{"formula": "chalcopyrite-type LiPN2", "xc": "PBE0@PBE", "calculated bandgap [eV]": 5.8}
{"formula": "InAl2P3", "sg": "I-4m2, #119", "xc": "mBJ", "calculated bandgap [eV]": 2.3}
{"formula": "SnIBr", "sg": "Pnma, #62", "xc": "hybrid DFT (HSE06)", "calculated bandgap [eV]": 3.0}
{"formula": "CuAuI2", "sg": "P3_121, #152", "xc": "hybrid DFT (HSE06)", "calculated bandgap [eV]": 3.1}
{"formula": "PtI3Cl", "sg": "P-1, #2", "xc": "r2SCAN+rVV10", "calculated bandgap [eV]": 0.6}
{"formula": "Rb2ZrO3", "sg": "Cmc2_1, #36", "xc": "hybrid DFT (HSE06)", "calculated bandgap [eV]": 5.1}
{"formula": "rock-salt SrTe", "experiment": "smallest direct gap 3.6 eV (optical spectroscopy)", "xc": "GW (G₀W₀@PBE)", "calculated bandgap [eV]": 2.8}
{"formula": "MgCN2", "sg": "R-3m, #166", "xc": "HSE06@PBE", "calculated bandgap [eV]": 5.1}
{"formula": "Ba2MgF6", "sg": "Fm-3m, #225", "xc": "hybrid DFT (HSE06)", "calculated bandgap [eV]": 8.7}
{"formula": "Zn2Se4O9", "sg": "C2", "xc": "hybrid DFT (HSE06)", "calculated bandgap [eV]": 2.7}
{"formula": "PtCu2", "sg": "I4/mmm, #139", "xc": "r2SCAN+SOC", "calculated bandgap [eV]": 0.0}
{"formula": "Cs2P4O11", "sg": "C2", "xc": "DD-r2SCANH with spin-orbit coupling", "calculated bandgap [eV]": 9.9}
{"formula": "TiCd", "sg": "P4/nmm, #129", "case": "biaxially strained by +2% in the (001) plane", "xc": "rev-vdW-DF2", "calculated bandgap [eV]": 0.0}
{"formula": "CuSCN", "sg": "P63mc", "experiment": "band gap 3.6 eV", "xc": "DD-r2SCANH with spin-orbit coupling", "calculated bandgap [eV]": 3.8}
{"formula": "AlB2-type NbB2", "sg": "P6/mmm, #191", "case": "+1% strain applied along the [0001] axis", "experiment": "unstrained NbB2 (AlB2 type, P6/mmm): band gap 0 eV (a metal, no gap)", "xc": "DFT (LDA)", "calculated bandgap [eV]": 0.0}
{"formula": "CsPF6", "sg": "Pa-3", "xc": "r2SCAN0", "calculated bandgap [eV]": 11.5}